Computed values

| Compound | Symmetry | Case | Method | Remark | Result | measured |
|---|---|---|---|---|---|---|
| CaPdF<sub>5</sub> | Immm | - | HSE | - | largest absolute integrated magnetization in any Pd atomic sphere 0.55 Bohr magnetons | - |
| ordered Sr<sub>0.5</sub>Ca<sub>0.5</sub>O | P4/mmm | - | MS-B86bl | - | calculated band gap 3.77 eV | - |
| ScMg<sub>4</sub>Pd<sub>15</sub> | P4/mmm | - | r²SCAN | - | distance between the nearest magnesium and palladium atoms 2.77 angstrom; Pd–Pd nearest-neighbor distance 2.77 angstrom; distance between the nearest scandium and palladium atoms 2.79 angstrom | - |
| MgZnGeSe<sub>2</sub>S<sub>2</sub> | C2 | - | WC | - | orientationally averaged effective hole mass (harmonic average) 0.363 m₀; MgZnGeS<sub>4</sub>–MgZnGeSe<sub>4</sub> mixing energy (I-4 endmembers as reference) 5.107 meV per atom | - |
| In2TeSSe | Cc | - | r²SCAN | - | orientationally averaged effective hole mass (harmonic average) 0.538 m₀ | - |
| monoclinic Cr<sub>5</sub>Te<sub>8</sub> | - | - | r²SCAN | - | maximum local moment m<sub>max</sub> 3.30 Bohr magnetons; J<sub>s</sub> 0.50 T; absolute spin polarisation at the Fermi level 49 %; energy of the lowest non-ferromagnetic order relative to the ferromagnetic state 20 meV per magnetic atom | CrTe1.6 (alloy, C2/m): saturation moment per atom 0.9231 μB (saturation magnetization) |
| SrTa<sub>4</sub>S<sub>8</sub> | C2/m | - | r²SCAN | elastically unstable | ρ<sub>calc</sub> 5.96 g/cm^3 | - |
| strontium fluoride | P-62m | at a temperature of 300 K | r²SCAN | - | cutoff frequency for 50% of the phonon heat transport 63 cm^-1; cutoff frequency for 90% of the phonon heat transport 249 cm^-1 | - |
| Li<sub>3</sub>HoSb<sub>2</sub> | P-3m1 | - | r²SCAN | 4f levels left out | calculated band gap in the presence of spin-orbit coupling 0.00 eV | - |
| ZrPd<sub>5</sub>Si | P4/mmm | - | r²SCAN | - | Zr 4d contribution to N(E<sub>F</sub>) in states per eV per Zr atom 0.24; Pd 4d contribution to N(E<sub>F</sub>) in states per eV per Pd atom 0.13; Si 3p contribution to N(E<sub>F</sub>) in states per eV per Si atom 0.40 | - |
| YScO3 | Pnma | F on O's site, site 4c at 0.44 0.25 0.63, in the growth that favours it most | r2SCAN with HSE06 band edges | further charges may be stable | formation energy at the VBM for charge state +1 -4.18 eV; formation energy at the VBM for charge state 0 1.43 eV | - |
| ZrAuCu<sub>2</sub> | Pmm2 | - | MS2 | - | ΔE<sub>f</sub> -0.21 eV per atom | - |
| Ti3Mn2N | R32 | double counting: fixed, bands: r2scan, kelvin: 600 | r2SCAN+DMFT at 600 K with a fixed double counting | - | share of the density of states projected onto magnetic ions at the poorer gap edge in dynamical mean-field theory (0 if there is no gap or a wide band sets it) 0.00 % | - |
| Y<sub>3</sub>Pd<sub>5</sub>Ag | P6<sub>3</sub>/mcm | - | r²SCAN | - | volume per atom 19.4 A^3/atom | - |
| orthorhombic strontium hafnate | Pnma | - | r²SCAN | - | Sr phonon band center 131 cm^-1; Hf phonon band center 168 cm^-1; O phonon band center 397 cm^-1 | - |
| C17H14CuN5S | P-1 | - | r2SCAN+rVV10 | - | E<sub>hull</sub> 193 meV per atom; cohesive energy per atom 5.13 eV per atom; ρ<sub>calc</sub> 1.62 g/cm^3 | - |